Simulation summary

AgGa5Se4S4 [P-42m], temp. 600 K by r2SCAN -> lattice thermal conductivity κL 1.4 W/m·K, lattice thermal conductivity without isotope scattering 1.4 W/m·K, lattice thermal conductivity including grain-boundary scattering (100 nm grains) 1.1 W/m·K, thermal diffusivity of the lattice 0.80 mm²/s, CV 1.73 MJ/(m³ K), mode-heat-capacity-weighted average anharmonic linewidth as a percentage of frequency 3.7
Mn2CoGe [Imm2], temp. 600 K by r2SCAN (remark: metallic, and in good metals electrons carry most of the heat; the lattice part leaves out scattering by electrons, so may be too high) -> lattice thermal conductivity κL 3.3 W/m·K, lattice thermal conductivity without isotope scattering 3.3 W/m·K, lattice thermal conductivity including grain-boundary scattering (100 nm grains) 3.0 W/m·K, thermal diffusivity of the lattice 1.1 mm²/s, CV 3.11 MJ/(m³ K), mode-heat-capacity-weighted average anharmonic linewidth as a percentage of frequency 3.8
Ba3B2S6 [C2/c], temp. 300 K by r2SCAN+rVV10 -> lattice thermal conductivity κL 1.7 W/m·K, lattice thermal conductivity without isotope scattering 1.8 W/m·K, lattice thermal conductivity including grain-boundary scattering (100 nm grains) 1.3 W/m·K, thermal diffusivity of the lattice 1.3 mm²/s, CV 1.33 MJ/(m³ K), mode-heat-capacity-weighted average anharmonic linewidth as a percentage of frequency 2.2
CsYZnTe3 [Cmcm], at 300 K by r2SCAN+rVV10 -> phonon thermal conductivity along the a axis 1.9 W/m·K, lattice contribution to the b-axis thermal conductivity 0.55 W/m·K, lattice thermal conductivity along the c axis 1.2 W/m·K
SrAu2S4 [I41/a], temp. 300 K by r2SCAN -> lattice thermal conductivity κL 8.4 W/m·K, lattice thermal conductivity without isotope scattering 8.5 W/m·K, lattice thermal conductivity including grain-boundary scattering (100 nm grains) 3.9 W/m·K, thermal diffusivity of the lattice 5.1 mm²/s, CV 1.66 MJ/(m³ K), mode-heat-capacity-weighted average anharmonic linewidth as a percentage of frequency 0.91
ZnCr2O6 [C2/m], temp. 300 K by r2SCAN+U -> lattice thermal conductivity κL 2.0 W/m·K, lattice thermal conductivity without isotope scattering 2.0 W/m·K, lattice thermal conductivity including grain-boundary scattering (100 nm grains) 1.8 W/m·K, thermal diffusivity of the lattice 0.82 mm²/s, CV 2.45 MJ/(m³ K), mode-heat-capacity-weighted average anharmonic linewidth as a percentage of frequency 7.7
CuScZrSe4 [Imma], temp. 300 K by r2SCAN -> lattice thermal conductivity κL 3.8 W/m·K, lattice thermal conductivity without isotope scattering 3.9 W/m·K, lattice thermal conductivity including grain-boundary scattering (100 nm grains) 2.2 W/m·K, thermal diffusivity of the lattice 2.3 mm²/s, CV 1.69 MJ/(m³ K), mode-heat-capacity-weighted average anharmonic linewidth as a percentage of frequency 2.4
Zn2InPN4 [Pmn21], temp. 600 K by r2SCAN -> lattice thermal conductivity κL 12 W/m·K, lattice thermal conductivity without isotope scattering 13 W/m·K, lattice thermal conductivity including grain-boundary scattering (100 nm grains) 5.5 W/m·K, thermal diffusivity of the lattice 3.9 mm²/s, CV 3.21 MJ/(m³ K), mode-heat-capacity-weighted average anharmonic linewidth as a percentage of frequency 2.1
CuHg2BS4 [I-4], temp. 300 K by r2SCAN -> lattice thermal conductivity κL 0.82 W/m·K, lattice thermal conductivity without isotope scattering 0.83 W/m·K, lattice thermal conductivity including grain-boundary scattering (100 nm grains) 0.63 W/m·K, thermal diffusivity of the lattice 0.44 mm²/s, CV 1.87 MJ/(m³ K), mode-heat-capacity-weighted average anharmonic linewidth as a percentage of frequency 5.1
chalcopyrite BeSnN2, temp. 600 K by r2SCAN -> lattice thermal conductivity κL 11 W/m·K, lattice thermal conductivity without isotope scattering 11 W/m·K, lattice thermal conductivity including grain-boundary scattering (100 nm grains) 7.0 W/m·K, thermal diffusivity of the lattice 3.2 mm²/s, CV 3.34 MJ/(m³ K), mode-heat-capacity-weighted average anharmonic linewidth as a percentage of frequency 1.4
MnTaO4 [C2/m], at 300 K by r2SCAN+U -> lattice thermal conductivity κL 7.6 W/m·K, lattice thermal conductivity without isotope scattering 7.6 W/m·K, lattice thermal conductivity including grain-boundary scattering (100 nm grains) 4.8 W/m·K, thermal diffusivity of the lattice 3.1 mm²/s, CV 2.44 MJ/(m³ K), mode-heat-capacity-weighted average anharmonic linewidth as a percentage of frequency 2.7
BaNd2PtO5 [P4/mbm], temp. 300 K by r2SCAN -> lattice thermal conductivity κL 3.0 W/m·K, lattice thermal conductivity without isotope scattering 3.0 W/m·K, lattice thermal conductivity including grain-boundary scattering (100 nm grains) 2.5 W/m·K, thermal diffusivity of the lattice 1.3 mm²/s, CV 2.31 MJ/(m³ K), mode-heat-capacity-weighted average anharmonic linewidth as a percentage of frequency 2.9
beta-titanium tribromide [P63/mcm], temp. 600 K by r2SCAN+U+rVV10 -> lattice thermal conductivity along the c axis 4.1 W/m·K
BiSiTe3 [P-31m], at 300 K by r2SCAN+rVV10 -> lattice thermal conductivity κL 2.3 W/m·K, lattice thermal conductivity without isotope scattering 2.3 W/m·K, lattice thermal conductivity including grain-boundary scattering (100 nm grains) 1.4 W/m·K, thermal diffusivity of the lattice 2.0 mm²/s, CV 1.16 MJ/(m³ K), mode-heat-capacity-weighted average anharmonic linewidth as a percentage of frequency 1.3; vs measured: BiSiTe3 (R-3): thermal conductivity = 1.01 W/(m K) (polycrystal, 310 K, less the electrons' part)
BaBiRuO6 [P312], at 600 K by r2SCAN -> phonon thermal conductivity along the a axis 2.1 W/m·K, lattice contribution to the b-axis thermal conductivity 2.1 W/m·K, lattice thermal conductivity along the c axis 1.4 W/m·K
HoAsS [Pnma], temp. 300 K by r2SCAN (remark: metallic, and in good metals electrons carry most of the heat; the lattice part leaves out scattering by electrons, so may be too high) -> phonon thermal conductivity along the a axis 4.2 W/m·K, lattice contribution to the b-axis thermal conductivity 12 W/m·K, lattice thermal conductivity along the c axis 11 W/m·K
CaSnWO6 [P-31c], temp. 300 K by r2SCAN -> lattice thermal conductivity κL 5.0 W/m·K, lattice thermal conductivity without isotope scattering 5.0 W/m·K, lattice thermal conductivity including grain-boundary scattering (100 nm grains) 3.5 W/m·K, thermal diffusivity of the lattice 2.1 mm²/s, CV 2.34 MJ/(m³ K), mode-heat-capacity-weighted average anharmonic linewidth as a percentage of frequency 2.1
Ca6GeO8 [Fm-3m], temp. 600 K by r2SCAN -> lattice thermal conductivity κL 4.4 W/m·K, lattice thermal conductivity without isotope scattering 4.4 W/m·K, lattice thermal conductivity including grain-boundary scattering (100 nm grains) 3.3 W/m·K, thermal diffusivity of the lattice 1.5 mm²/s, CV 2.83 MJ/(m³ K), mode-heat-capacity-weighted average anharmonic linewidth as a percentage of frequency 4.6
KCr5S8 [C2/m], at 600 K by r2SCAN -> phonon thermal conductivity along the a axis 1.3 W/m·K, lattice contribution to the b-axis thermal conductivity 3.5 W/m·K, lattice thermal conductivity along the c axis 1.1 W/m·K
AgGa5Se8 [C2], temp. 300 K by r2SCAN -> phonon thermal conductivity along the a axis 2.6 W/m·K, lattice contribution to the b-axis thermal conductivity 2.9 W/m·K, lattice thermal conductivity along the c axis 2.6 W/m·K
ordered SrSe0.25S0.75 [C2/m], temp. 300 K by r2SCAN+rVV10 -> phonon thermal conductivity along the a axis 7.5 W/m·K, lattice contribution to the b-axis thermal conductivity 8.1 W/m·K, lattice thermal conductivity along the c axis 6.8 W/m·K
AuRhS2 [R-3m], temp. 300 K by r2SCAN -> phonon thermal conductivity along the a axis 28 W/m·K, lattice contribution to the b-axis thermal conductivity 28 W/m·K, lattice thermal conductivity along the c axis 29 W/m·K
ZnBeTe2 [Pmn21], temp. 300 K by r2SCAN+rVV10 -> lattice thermal conductivity κL 18 W/m·K, lattice thermal conductivity without isotope scattering 19 W/m·K, lattice thermal conductivity including grain-boundary scattering (100 nm grains) 6.7 W/m·K, thermal diffusivity of the lattice 12 mm²/s, CV 1.49 MJ/(m³ K), mode-heat-capacity-weighted average anharmonic linewidth as a percentage of frequency 0.62
ordered CuGaTe1.5Se0.5 [C2], temp. 600 K by r2SCAN+rVV10 -> lattice thermal conductivity κL 4.4 W/m·K, lattice thermal conductivity without isotope scattering 4.4 W/m·K, lattice thermal conductivity including grain-boundary scattering (100 nm grains) 2.5 W/m·K, thermal diffusivity of the lattice 2.7 mm²/s, CV 1.61 MJ/(m³ K), mode-heat-capacity-weighted average anharmonic linewidth as a percentage of frequency 3.7